At the DFT-HSE06 level, the InBi$_3$Se$_6$(110) surface (No. 36) (8.9 Å slab) shows a VBM depth below vacuum of 5.98 eV. According to r2SCAN+U, Mn$_5$Ba$_4$Rb$_2$TeO$_{18}$ (No. 166) has a bulk modulus B$_0$ of 104 GPa. At the PBE0 level, Cs2AgInCl6 double perovskite (Fm-3m) (on the r2SCAN+rVV10 structure) shows a calculated smallest direct band-gap energy E$_g$,dir of 3.07 eV. According to DFT-r2SCAN, CuTiMg$_{14}$ (No. 38) has a size of the Cu NMR quadrupolar coupling C$_Q$ of 14.4 MHz and a highest-frequency Cu NQR line of 7.29 MHz. Measurements on IrMo (Pmma) find a volume of 14.64 Å³/atom (diffraction). According to PET-OMAD-S (machine-learned potential), IrMo (No. 123) has a volume of 14.5 Å^3/atom. According to DFT-r2SCAN, BaGeTeO$_6$ (No. 149) has a volume of 14.7 Å^3/atom. At the r2SCAN+rVV10 level, SiTe$_3$ (No. 62) shows a density of states at the Fermi energy of 0.069 per eV per atom. According to DFT-HSE06, MgNiP4O12 (C2/c) has a clamped-ion dielectric permittivity ε(∞) of 2.57, a refractive index of 1.60, a double refraction of 0.018, a reflectivity below the band gap of 0.054 and an electronic polarisability of 17.2 Å³ per formula unit. At the DFT-r2SCAN level, NbTiCu$_6$S$_8$ (No. 115) shows a mean Cu Bader volume of 14.2 Å³, a mean Ti Bader volume of 9.1 Å³, a mean Nb Bader volume of 12.7 Å³ and a mean S Bader volume of 27.7 Å³. At the DFT-r2SCAN level, K$_2$HF (No. 166) shows a m$_e$* (DOS) of 0.58 m_0, a conduction band effective density of states N$_c$ at 300 K of 1.1e+19 per cm³, an energy difference between the first and second conduction bands of 2.90 eV, a hole effective mass of 4.7 m_0, a density-of-states mass m$_d$* for holes of 13 m_0 and a VB effective density of states at 300 K of 1.1e+21 per cm³. At the revTPSS level, CaCuPN (P4/nmm) shows a formation energy from the elements of -0.73 eV per atom. According to r2SCAN+rVV10, NbI$_2$Cl$_5$ (No. 107) has a net spin magnetic moment including spin–orbit interaction of 0.20 μB per formula unit. According to DFT-r2SCAN, Ga$_5$Rh$_4$Nb (No. 123) has an ε$_1$ at 633 nm of -0.63 and an imaginary permittivity ε″ at 633 nm of 18. According to DFT-HSE06, Hf$_2$CdTeO$_8$ (No. 65) has a calculated energy band gap of 3.79 eV. When unstrained Ni2YSi2 (I4/mmm) is measured, the volume is 14.97 Å³/atom (diffraction). At the DFT-PBEsol level, Ni$_2$YSi$_2$ (No. 139) (ε$_{biax}$ = +2% in the (110) plane) shows a volume of 14.9 Å^3/atom. According to r2SCAN+U+rVV10, Cu3PdBr8 (C2/m) has an energy above the convex hull of 9 meV atom⁻¹ and a density ρ of 5.05 g/cm³.